Laboratory data

| composition | unit-cell volume [Å³], measured |
|---|---|
| LiAlSi (F-43m, Z = 4, experimental value quoted from Pearson's Handbook) | 208.5 |
| Ca0.5Zr2P3O12 (alloy, NASICON (NZP) type, R-3, hexagonal axes, Z = 6, powder) | 1529 |
| CoSO4 (Pnma, 24 atoms per cell, diffraction) | 274.7 |
| CsHoZnTe3 (Cmcm, 24 atoms per cell, 153 K, X-ray diffraction) | 847.5 |
| Th2FeB10 (Pbam, Z = 2, single crystal, single-crystal X-ray diffraction) | 265.1 |
| TiCl3 (α, R-3, hexagonal axes, 24 atoms per cell, 298 K) | 567.6 |
| H11C5SNO5 (P212121, Z = 4, 173 K, diffraction) | 833 |
| AgI (β (wurtzite), P63mc, Z = 2, 353 K, neutron diffraction) | 137.6 |
| SiO2 (C222, Z = 32, diffraction) | 1662 |
| NiAsRh (P4/nmm, Z = 2, diffraction) | 77.59 |
| Ti3Si (Ti3P type, P42/n, Z = 8) | 528 |
| MnSnRh2 (Fm-3m, 16 atoms per cell, diffraction) | 244.4 |
| V2Ni2O7 (P21/c, 44 atoms per cell, diffraction) | 498.3 |
| MgH2 (rutile, tetragonal, P42/mnm, 6 atoms per cell, 300 K, synchrotron powder XRD) | 61.67 |
| PaOS (PbFCl type, P4/nmm, 6 atoms per cell) | 98.44 |
| K4V6Te3O24 (R-3c, hexagonal axes, 222 atoms per cell, 293 K, diffraction) | 3485 |
| PrOs4B4 (NdCo4B4 type, P42/n, Z = 2, X-ray diffraction) | 229.2 |
| CsH7O4 (P21/c, Z = 4, diffraction) | 516.6 |
| FeSe (beta, NiAs (B8) type, P63/mmc, 4 atoms per cell, Se-excess solid solution range, X-ray diffraction) | 68.65 |
| MnGeO3 (Pbca, 80 atoms per cell, diffraction) | 975.9 |
| LaFeSiH (tetragonal, P4/nmm, Z = 2, 5 K, synchrotron x-ray powder diffraction) | 129.3 |
| W (bcc, Im-3m, 2 atoms per cell, 298 K) | 31.49 |
| EuGa3Co2 (Cmcm, 24 atoms per cell, diffraction) | 404.3 |
| KSrScSi2O7 (P21/c, 48 atoms per cell, diffraction) | 628.4 |
| LaSi2 (Cc type (ThSi2), I41/amd, Z = 4) | 250.2 |
| ZrRh3 (Cu3Au type, Pm-3m, 4 atoms per cell) | 60.51 |
| Fe2Mo4O7 (Imma, Z = 4, diffraction) | 588.1 |
| PuNi3 (PuNi3 type, R-3m, hexagonal axes, 36 atoms per cell) | 527.2 |
| CuBr (F-43m, Z = 4, experimental value quoted from Hull and Keen) | 184.7 |
| PH3O4 (P212121, Z = 8, 295 K, diffraction) | 549 |
| Sr2Cr3(AsO)2 (I4/mmm, Z = 2, 300 K, neutron powder diffraction) | 302.3 |
| VP3H2O10 (P21/c, 64 atoms per cell, diffraction) | 739.6 |